Computed values

[DFT (r2SCAN)] cubic nickel gallium germanide (Ni₃Ga₄Ge₄) in P-43m: volume per atom = 15.7 Å³/atom
[MACE-MPA-0 (machine-learned potential)] Sn2O3 in P21/c: volume per atom = 14.6 Å³/atom
[DFT (r2SCAN)] trigonal Pr₂O₂Te in P-3m1 (remark: doubtful: the cell isn't fully relaxed): volume per atom = 21.3 Å³/atom; vs expt.: Pr2O2Te (I4/mmm): volume 21.16 Å³/atom (diffraction)
[N12] TaRh5 in P-62m: volume per atom = 14.2 Å³/atom
[r2SCAN+rVV10] hexagonal hafnium nitride (HfN) in P6₃/mmc, uniaxially strained by -1.5% along [0001]: volume per atom = 11.4 Å³/atom; vs expt.: unstrained HfN (Fm-3m): volume 11.53 Å³/atom (diffraction)
[DFT-LDA] rhombohedral CsBrCl₂ in R-3m: volume per atom = 29.1 Å³/atom
[DFT (PBEsol)] hexagonal Sc-Cu-Pb compound ScCuPb in P-62m: volume per atom = 19.4 Å³/atom
[optPBE-vdW] Rb2MgGeO4 in I-4: volume per atom = 17.2 Å³/atom
[MACE-MPA-0 (machine-learned potential)] hexagonal lanthanum cobalt iodide (La₂Co₂I) in P-6m2: volume per atom = 26.0 Å³/atom
[PET-OMAD-S (machine-learned potential)] tetragonal Ti-Nb-V-Bi compound TiNbVBi in I4/mmm, -0.5% (100) biaxial strain: volume per atom = 17.8 Å³/atom
[DFT (r2SCAN)] monoclinic Sr-Ca-Zn compound Sr₂Ca₃Zn₂ in C2/m: volume per atom = 36.5 Å³/atom
[hybrid DFT (HSE06)] tetragonal Mg-Ru-Cu compound Mg₂RuCu in P4/mmm: volume per atom = 14.9 Å³/atom
[MACE-MPA-0 (machine-learned potential)] monoclinic hafnium iridium silicide (Hf₂IrSi₂) in C2/m: volume per atom = 16.5 Å³/atom
[DFT (r2SCAN)] HfZr2Mg3 in I4/mmm, -2% biaxial strain in the (110) plane: volume per atom = 21.3 Å³/atom
[DFT (r2SCAN)] stillwellite-type BaBPO₅: volume per atom = 12.9 Å³/atom; vs expt.: volume 12.75 Å³/atom (diffraction)
[r2SCAN+rVV10] monoclinic Au-Sn-Bi compound AuSn₂Bi₃ in Cc: volume per atom = 36.5 Å³/atom
[MACE-MPA-0 (machine-learned potential)] rhombohedral HgAlN₃O₆ in R3: volume per atom = 24.5 Å³/atom
[hybrid DFT (HSE06)] orthorhombic hafnium titanium nickel germanide (Hf₂TiNi₄Ge₄) in Immm, uniaxially strained by -0.8% along [010]: volume per atom = 14.3 Å³/atom
[DFT (r2SCAN)] maximum microcline (KAlSi₃O₈): volume per atom = 14.0 Å³/atom
[DFT (r2SCAN)] Y5Zr3N8 in R-3m: volume per atom = 13.5 Å³/atom
[DFT (r2SCAN)] orthorhombic Sr-Au-Cd compound SrAuCd in Pnma: volume per atom = 26.1 Å³/atom
[DFT (r2SCAN)] trigonal cobalt aluminum silicide (Co₂AlSi₂) in P-3m1, -1% (0001) biaxial strain: volume per atom = 11.8 Å³/atom
[PET-MAD-S 1.6 (machine-learned potential)] tetragonal potassium gallium fluoride (K₂GaF₅) in P4/mmm: volume per atom = 16.8 Å³/atom
[r2SCAN+U] triclinic copper manganese oxide (Cu₇Mn₁₁O₂₄) in P1: volume per atom = 10.4 Å³/atom